formula & space group & system & measured & functional & result \\
\hline
Rh3Ir & Pmma, orthorhombic & - & - & DFT-PBE & calculated band gap 0.0 eV \\
SrSiP2 & I-42d, tetragonal & - & - & r2SCAN+rVV10 & density 3.25 g/cm³; cohesive energy 4.30 eV/atom \\
Th3Be2Ge2C & R-3m, rhombohedral & - & - & DFT-r2SCAN & volume 20 Å³/atom \\
Na2CoCrO4 & Imma, orthorhombic & - & - & DFT-r2SCAN & density 4.81 g/cm³; cohesive energy 4.60 eV/atom \\
half-Heusler lithium zinc nitride & - & under biaxial strain of -1.5% in the (111) plane & unstrained LiZnN (F-43m): a = 4.9 Å; unstrained LiZnN (antifluorite type, F-43m): density = 4.61 g/cm³ & DFT-PBEsol & lattice constant a 4.828 Å; density 5.098 g/cm³; mean distance to the nearest neighbour 2.078 Å; shortest distance from Zn to its first shell of neighbours 2.081 Å; longest distance from Zn to its first shell of neighbours 2.119 Å; strain normal to the (111) plane 1.033 % \\
BaCo2In6Ga3 & P6/mmm, hexagonal & - & - & DFT-PBEsol & phonon-limited resistivity at 300 K along the best direction 16.09 μΩ cm; ratio of the highest to the lowest resistivity by direction 1.44; phonon-limited resistivity at 77 K by Ziman's formula 3.74 μΩ cm; rise of the phonon-limited resistivity with temperature at 300 K 0.352 % per K; Drude lifetime of the electrons at 300 K 26.8 fs; plasma energy in PBEsol 3.01 eV \\
arsenic oxychloride & P21/c, monoclinic & - & - & r2SCAN+D4 & net magnetic moment 0.0 μB/atom \\
BaAlSiH & P3m1, trigonal & - & - & DFT-r2SCAN & density 3.78 g/cm³; energy above competing phases -75 meV/atom; cohesive energy 3.70 eV/atom \\